tetragonal ZnSnP2 (space group No. 122), on the lattice of ZnSnAs2 | PET-OMAD-S (machine-learned potential) | C44 41.41 GPa | polycrystalline Poisson's ratio ν (Hill average) 0.174 | polycrystalline longitudinal sound velocity 4.540 km s⁻¹ | isotropic aggregate V_S 2.851 km s⁻¹ | θ_D from the mean sound velocity 319.3 K; vs expt.: unstrained ZnSnP2 (chalcopyrite, I-42d): Debye temperature 352 K
rock-salt ZnO (space group Fm-3m), at 3 GPa | DFT (PBEsol) | C44 83.45 GPa | polycrystalline Poisson's ratio ν (Hill average) 0.337 | polycrystalline longitudinal sound velocity 6.519 km s⁻¹ | isotropic aggregate V_S 3.232 km s⁻¹ | θ_D from the mean sound velocity 507.9 K; vs expt.: ZnO (P63mc) at ambient pressure: Poisson's ratio 0.358 (single crystal), longitudinal speed of sound 6.4 km/s (300 K), Debye temperature 440 K (calorimetric, adiabatic calorimetry below 20 K); ZnO (wurtzite, P63mc) at ambient pressure: transverse speed of sound 2945 m/s, or 2.945 km/s
GaBNAs (space group P-6m2) | PBE+D3(BJ) | C44 6.84 GPa | polycrystalline Poisson's ratio ν (Hill average) 0.258
InN, at 10 GPa | DFT (PBEsol) | C44 44.07 GPa | polycrystalline Poisson's ratio ν (Hill average) 0.376 | polycrystalline longitudinal sound velocity 5.758 km s⁻¹ | isotropic aggregate V_S 2.570 km s⁻¹ | θ_D from the mean sound velocity 354.4 K; vs expt.: InN (P63mc): C44 55 GPa (film, grazing-incidence inelastic x-ray scattering); InN (P63mc) at ambient pressure: Debye temperature 660 K (calorimetric, fit over narrow temperature range, heat capacity Debye fit)
tetragonal Ga2AlAs2Sb (space group No. 119) | PET-OMAD-S (machine-learned potential) | C44 43.90 GPa | polycrystalline Poisson's ratio ν (Hill average) 0.261 | hardness (Vickers, empirical estimate) 4.995 GPa | polycrystalline longitudinal sound velocity 4.557 km s⁻¹ | isotropic aggregate V_S 2.593 km s⁻¹ | θ_D from the mean sound velocity 294.9 K
tetragonal InAl2NAs2 (space group No. 119) | DFT (PBEsol) | C44 38.69 GPa | polycrystalline Poisson's ratio ν (Hill average) 0.319 | hardness (Vickers, empirical estimate) 5.328 GPa | polycrystalline longitudinal sound velocity 5.224 km s⁻¹ | isotropic aggregate V_S 2.696 km s⁻¹ | θ_D from the mean sound velocity 337.0 K
LiCu2Ge (space group Fm-3m) | DFT (PBEsol) | C44 90.09 GPa | polycrystalline Poisson's ratio ν (Hill average) 0.308